DFT results

r2SCAN meta-GGA run on Sc4TiCo5 (space group P4/mmm, No. 123) finished: energy above hull = 6 meV/atom, cohesive energy = 4.76 eV/atom, states at Fermi level = 0.35 per eV per atom, unenhanced Sommerfeld coefficient = 8.3 mJ/(mol K²), density = 5.78 g/cm³
PBEsol+DMFT run on TiFe4Ir (space group F-43m, No. 216), uniaxial [001] strain of -2.4% finished: electronic heat capacity coefficient γ = 109.50 mJ/(mol K²)
r2SCAN meta-GGA run on nickel monosilicide (NiSi) (space group Pmmn, No. 59) finished: isochoric heat capacity (50 K) = 5.6 J/(mol K), isochoric heat capacity (100 K) = 20.4 J/(mol K), isochoric heat capacity (200 K) = 37.6 J/(mol K), isochoric heat capacity (298 K) = 43.6 J/(mol K), isochoric heat capacity (600 K) = 48.2 J/(mol K), isochoric heat capacity (1000 K) = 49.2 J/(mol K); vs experimental value: NiSi (Pnma): heat capacity = 10.9 cal/(mol K) (293 K)
r2SCAN meta-GGA run on Ni2RuPdAl4 (space group R-3m) finished: energy above hull = 64 meV/atom, cohesive energy = 4.98 eV/atom, states at Fermi level = 0.46 per eV per atom, unenhanced Sommerfeld coefficient = 8.64 mJ/(mol K²), density = 7.01 g/cm³
r2SCAN meta-GGA run on ZrNi4Zn (space group F-43m, No. 216) finished: heat capacity at constant pressure at 300 K = 144.0 J/(mol K), specific heat at 300 K = 0.368 J/(g K), electrons part of heat capacity = 2.4 J/(mol K)
PBEsol+DMFT run on Ti2ZnSn (space group I4/mmm, No. 139), (100) facet, d_slab = 4.0 Å finished: electronic heat capacity coefficient γ = 55.60 mJ/(mol K²)
r2SCAN meta-GGA run on YMnGa (space group Pnma, No. 62) finished: energy above hull = 8 meV/atom, cohesive energy = 3.91 eV/atom, states at Fermi level = 0.31 per eV per atom, unenhanced Sommerfeld coefficient = 2.19 mJ/(mol K²), density = 5.76 g/cm³
r2SCAN meta-GGA run on Mn2PuS4 (space group Cmcm, No. 63) finished: energy above hull = 38 meV/atom, cohesive energy = 4.46 eV/atom, states at Fermi level = 0.49 per eV per atom, unenhanced Sommerfeld coefficient = 8.05 mJ/(mol K²), density = 5.89 g/cm³, formation energy with spin-orbit coupling = -1.386 eV/atom
r2SCAN+DMFT at 600 K with a fixed double counting run on TiNiP (space group Pnma, No. 62) finished: magnetic ions' share of the states at the poorer edge of the gap by DMFT, taken as 0 if there is no gap or a wide band sets it = 0.00 %, electronic heat capacity coefficient by DMFT = 4.83 mJ/(mol K²)
r2SCAN+rVV10 run on La4P3 (space group R-3m, No. 166) finished: energy above hull = 37 meV/atom, cohesive energy = 5.47 eV/atom, states at Fermi level = 0.43 per eV per atom, unenhanced Sommerfeld coefficient = 7.00 mJ/(mol K²), density = 5.01 g/cm³
r2SCAN+rVV10 run on strontium nitride iodide (Sr2NI) (space group R-3m, No. 166) finished: isochoric heat capacity (50 K) = 37.2 J/(mol K), isochoric heat capacity (100 K) = 67.2 J/(mol K), isochoric heat capacity (200 K) = 87.6 J/(mol K), isochoric heat capacity (298 K) = 93.6 J/(mol K), isochoric heat capacity (600 K) = 98.0 J/(mol K), isochoric heat capacity (1000 K) = 99.2 J/(mol K)
PBEsol+DMFT run on CaRh3Sn2 (space group P6mm) finished: electronic heat capacity coefficient γ = 5.610 mJ/(mol K²)
GGA-PBEsol run on MoPt (space group P4/mmm) finished: entropy at 298.15 K = 71.66 J/(mol K)
r2SCAN meta-GGA run on Cr2Ni5Rh (space group Immm, No. 71) finished: energy above hull = 63 meV/atom, cohesive energy = 4.43 eV/atom, states at Fermi level = 1.19 per eV per atom, unenhanced Sommerfeld coefficient = 22.48 mJ/(mol K²), density = 8.94 g/cm³
r2SCAN, harmonic run on Na4Pd2O (space group P4/nmm, No. 129) finished: ratio of the lowest phonon gap's upper edge to its lower (1 if there is no gap) by r2SCAN = 1, zero-point energy by r2SCAN = 32.8 meV per atom, vibrational entropy at 298 K by r2SCAN = 231.0 J/(mol K)
r2SCAN meta-GGA run on La2IrPd3In2 (space group P3m1) finished: energy above hull = 49 meV/atom, cohesive energy = 4.78 eV/atom, states at Fermi level = 0.45 per eV per atom, unenhanced Sommerfeld coefficient = 8.48 mJ/(mol K²), density = 9.64 g/cm³, formation energy with spin-orbit coupling = -0.767 eV/atom
r2SCAN+rVV10 run on C6H14N4 (space group C2/c) finished: vibrational entropy (50 K) = 31 J/(mol K), vibrational entropy (100 K) = 84 J/(mol K), vibrational entropy (200 K) = 173 J/(mol K), vibrational entropy (298 K) = 245 J/(mol K), vibrational entropy (600 K) = 430 J/(mol K), vibrational entropy (1000 K) = 626 J/(mol K)
r2SCAN+U+rVV10 run on Rb2MnBr4 (space group I4/mmm, No. 139) finished: vibrational entropy (50 K) = 83.3 J/(mol K), vibrational entropy (100 K) = 174.3 J/(mol K), vibrational entropy (200 K) = 285.6 J/(mol K), vibrational entropy (298 K) = 353.5 J/(mol K), vibrational entropy (600 K) = 473.9 J/(mol K), vibrational entropy (1000 K) = 562.8 J/(mol K)
r2SCAN meta-GGA run on Ag2BeSnS4 (space group I-42m, No. 121) finished: isochoric heat capacity (50 K) = 61.6 J/(mol K), isochoric heat capacity (100 K) = 105.6 J/(mol K), isochoric heat capacity (200 K) = 157.6 J/(mol K), isochoric heat capacity (298 K) = 176.8 J/(mol K), isochoric heat capacity (600 K) = 193.6 J/(mol K), isochoric heat capacity (1000 K) = 197.6 J/(mol K)
r2SCAN meta-GGA run on CuSc5S8 (space group F-43m, No. 216) finished: isochoric heat capacity (50 K) = 63 J/(mol K), isochoric heat capacity (100 K) = 171 J/(mol K), isochoric heat capacity (200 K) = 279 J/(mol K), isochoric heat capacity (298 K) = 314 J/(mol K), isochoric heat capacity (600 K) = 340 J/(mol K), isochoric heat capacity (1000 K) = 346 J/(mol K)
r2SCAN+rVV10 run on Au2(SeO3)2(SeO4) (space group Cmc2_1, No. 36) finished: vibrational entropy (50 K) = 42 J/(mol K), vibrational entropy (100 K) = 111 J/(mol K), vibrational entropy (200 K) = 234 J/(mol K), vibrational entropy (298 K) = 333 J/(mol K), vibrational entropy (600 K) = 552 J/(mol K), vibrational entropy (1000 K) = 730 J/(mol K)
PBEsol+DMFT run on Cr7Ir (space group I4/mmm, No. 139) finished: electronic heat capacity coefficient γ = 43.168 mJ/(mol K²)
r2SCAN meta-GGA run on LiSrGa (space group I4/mmm) finished: energy above hull = 0.0 meV/atom, cohesive energy = 2.43 eV/atom, states at Fermi level = 0.32 per eV per atom, unenhanced Sommerfeld coefficient = 2.28 mJ/(mol K²), density = 3.46 g/cm³
r2SCAN meta-GGA run on MgPd3In3 (space group R-3m) finished: energy above hull = 69 meV/atom, cohesive energy = 3.59 eV/atom, states at Fermi level = 0.39 per eV per atom, unenhanced Sommerfeld coefficient = 6.44 mJ/(mol K²), density = 8.58 g/cm³
r2SCAN meta-GGA run on Mn6FeRu5 (space group Immm, No. 71) finished: energy above hull = 27 meV/atom, cohesive energy = 4.72 eV/atom, states at Fermi level = 0.79 per eV per atom, unenhanced Sommerfeld coefficient = 22.4 mJ/(mol K²), density = 9.23 g/cm³
r2SCAN+U run on zinc manganite (ZnMn2O4) (space group I4_1/amd, No. 141) finished: vibrational entropy (50 K) = 5.6 J/(mol K), vibrational entropy (100 K) = 25.9 J/(mol K), vibrational entropy (200 K) = 77.7 J/(mol K), vibrational entropy (298 K) = 125.3 J/(mol K), vibrational entropy (600 K) = 230.3 J/(mol K), vibrational entropy (1000 K) = 315.0 J/(mol K); vs experimental value: standard entropy = 149.7 J/(mol K) (298.15 K, evaluated compilation)
r2SCAN meta-GGA run on CaAg2P4O12 (space group P4/nbm, No. 125) finished: isochoric heat capacity (50 K) = 68 J/(mol K), isochoric heat capacity (100 K) = 148 J/(mol K), isochoric heat capacity (200 K) = 253 J/(mol K), isochoric heat capacity (298 K) = 315 J/(mol K), isochoric heat capacity (600 K) = 408 J/(mol K), isochoric heat capacity (1000 K) = 446 J/(mol K)
r2SCAN meta-GGA run on YRuSn (space group Pnma) finished: energy above hull = 62 meV/atom, cohesive energy = 5.12 eV/atom, states at Fermi level = 0.61 per eV per atom, unenhanced Sommerfeld coefficient = 4.35 mJ/(mol K²), density = 8.10 g/cm³, formation energy with spin-orbit coupling = -0.561 eV/atom
r2SCAN+rVV10 run on SrSn4Se8 (space group R-3m) finished: vibrational entropy (50 K) = 91 J/(mol K), vibrational entropy (100 K) = 231 J/(mol K), vibrational entropy (200 K) = 426 J/(mol K), vibrational entropy (298 K) = 550 J/(mol K), vibrational entropy (600 K) = 774 J/(mol K), vibrational entropy (1000 K) = 937 J/(mol K)
r2SCAN meta-GGA run on Pd3Se8 (space group R-3, No. 148) finished: energy above hull = 32 meV/atom, cohesive energy = 3.19 eV/atom, states at Fermi level = 0.58 per eV per atom, unenhanced Sommerfeld coefficient = 15.2 mJ/(mol K²), density = 6.67 g/cm³
self-consistent phonons (a learned potential corrected by r2SCAN, on DFT's structure as the potential relaxed it when warm) run on BiAl(BO3)2 (space group R-3, No. 148), temperature: 300 finished: vibrational free energy at 300 K by SCPH in a potential corrected to r2SCAN = 79.0 meV per atom, vibrational entropy at 300 K by SCPH in a potential corrected to r2SCAN = 149 J/(mol K), temperature from which it is stable by SCPH in a potential corrected to r2SCAN = 0.0 K, anharmonicity σ, without zero-point motion, at 300 K by SCPH in a potential corrected to r2SCAN = 0.18
r2SCAN+rVV10 run on Ag3IrBr7 (space group Cm, No. 8) finished: energy above hull = 56 meV/atom, cohesive energy = 2.84 eV/atom, states at Fermi level = 0.31 per eV per atom, unenhanced Sommerfeld coefficient = 8.1 mJ/(mol K²), density = 5.80 g/cm³, formation energy with spin-orbit coupling = -0.336 eV/atom